Calculated properties

1. cubic LaH2, (001) in-plane biaxial strain of +1%, no out-of-plane cell relaxation: DFT (PBEsol) intrinsic resistivity at 300 K 16.9 micro-ohm cm; vs experiment: unstrained LaH2 (Fm-3m): resistivity 30 μΩ cm (295 K)
2. breithauptite (NiSb) (#194): DFT (r2SCAN) theoretical density 8.75 g/cm³, energy above the convex hull of competing phases -76 meV/atom, cohesive energy (E_coh) 3.85 eV/atom, density of states at the Fermi level 0.43 per eV per atom; vs experiment: density 8.74 g/cm³ (breithauptite, X-ray density)
3. monoclinic Cl2 Hf1 O5 (#5), spin polarisation off: DFT (r2SCAN) theoretical density 4.02 g/cm³, cohesive energy (E_coh) 4.01 eV/atom
4. tetragonal Cu2 Si2 Sr1 (#139): DFT (PBEsol) density of states within about 0.2 eV of the Fermi energy 0.319 states/eV per atom, Voigt–Reuss–Hill shear modulus 60.97 GPa, Hill-averaged Young's modulus 150.5 GPa, single-crystal elastic constant C11 183.2 GPa, single-crystal elastic constant C12 31.67 GPa, single-crystal elastic constant C13 63.47 GPa
5. bcc Rb, biaxial ε_∥ = +0.8%, (001) plane: SevenNet-0 (machine-learned potential) (remark: doubtful: the cell may not be fully relaxed) energy relative to the unstrained structure 0.000 meV/atom, average in-plane normal stress (+ tensile, − compressive) 0.000 GPa
6. monoclinic C3 N1 (#12): r2SCAN+rVV10 formation energy per atom 0.21 eV/atom
7. epsilon-GaTe, sheet, 3-layer: r2SCAN+D3(BJ) cleavage energy E_cl 0.25 J/m²
8. AuSCl (P21/c): hybrid DFT (HSE06) computed band gap 1.99 eV